Computed values

1. NbPtSi (space group #62), (010) slab, film thickness 3.8 Å: PBEsol+DMFT Sommerfeld coefficient 5.541 mJ/(mol K²)
2. Y3Ru2Ni (space group #123), under biaxial strain of +1% in the (110) plane: PBEsol+DMFT Sommerfeld coefficient 6.336 mJ/(mol K²)
3. CoNiIr4 (space group #123): PBEsol+DMFT Sommerfeld coefficient 24.660 mJ/(mol K²)
4. SrNi2Ge (space group #194): PBEsol+DMFT Sommerfeld coefficient 6.544 mJ/(mol K²)
5. TiInSeS (space group #160), cell parameters taken from ZrInSeS: PBEsol+DMFT Sommerfeld coefficient 9.156 mJ/(mol K²)
6. CrFeIr2 (space group #47), under biaxial strain of +1% in the (001) plane: PBEsol+DMFT Sommerfeld coefficient 34.576 mJ/(mol K²)
7. VSn3Se5Te3 (space group #156): PBEsol+DMFT Sommerfeld coefficient 58.58 mJ/(mol K²)
8. nickel monosilicide (NiSi) (space group #198), cell parameters taken from NiGe: PBEsol+DMFT Sommerfeld coefficient 1.548 mJ/(mol K²); vs lab value: unstrained NiSi (Pnma): Sommerfeld coefficient = 1.73 mJ/(mol K²)
9. HfCo2Al (space group #123): PBEsol+DMFT Sommerfeld coefficient 12.828 mJ/(mol K²)
10. W2CoPt2Ni (space group #99), cell parameters taken from Fe2CoPt2Ni: PBEsol+DMFT Sommerfeld coefficient 54.870 mJ/(mol K²)
11. HfV2PtS8 (space group #12), cell parameters taken from HfSn2PtS8: PBEsol+DMFT Sommerfeld coefficient 56.30 mJ/(mol K²)
12. NiSi2 (space group Fm-3m), -2.25% biaxial strain in the (110) plane: PBEsol+DMFT Sommerfeld coefficient 2.115 mJ/(mol K²)
13. Ni2Cu7Sn3 (space group #44): PBEsol+DMFT Sommerfeld coefficient 11.40 mJ/(mol K²)
14. MgPtNiIn (space group #216), under uniaxial strain of -1% in the [111] direction: PBEsol+DMFT Sommerfeld coefficient 5.892 mJ/(mol K²)
15. V2CS (space group #194): PBEsol+DMFT Sommerfeld coefficient 8.944 mJ/(mol K²)
16. WPtNi (space group #107): PBEsol+DMFT Sommerfeld coefficient 7.077 mJ/(mol K²)
17. CaCo2SiSb (space group #107), under biaxial strain of -2.4% in the (001) plane: PBEsol+DMFT Sommerfeld coefficient 7.880 mJ/(mol K²)
18. Ti2Se3 (space group R-3c), -0.5% biaxial strain in the (0001) plane: PBEsol+DMFT Sommerfeld coefficient 16.885 mJ/(mol K²)
19. SrPdP (space group #109), under uniaxial strain of -1% in the [100] direction: PBEsol+DMFT Sommerfeld coefficient 2.889 mJ/(mol K²)
20. WRu3 (space group #139), (100) slab, film thickness 3.8 Å: PBEsol+DMFT Sommerfeld coefficient 19.880 mJ/(mol K²)
21. V2AgGa (space group #123): PBEsol+DMFT Sommerfeld coefficient 15.564 mJ/(mol K²)
22. HfNb2Te6 (space group P-31m): PBEsol+DMFT Sommerfeld coefficient 15.534 mJ/(mol K²)
23. CoPt2Pd (space group P4/mmm): PBEsol+DMFT Sommerfeld coefficient 49.92 mJ/(mol K²)
24. VPdCoNi (space group #47): PBEsol+DMFT Sommerfeld coefficient 7.152 mJ/(mol K²)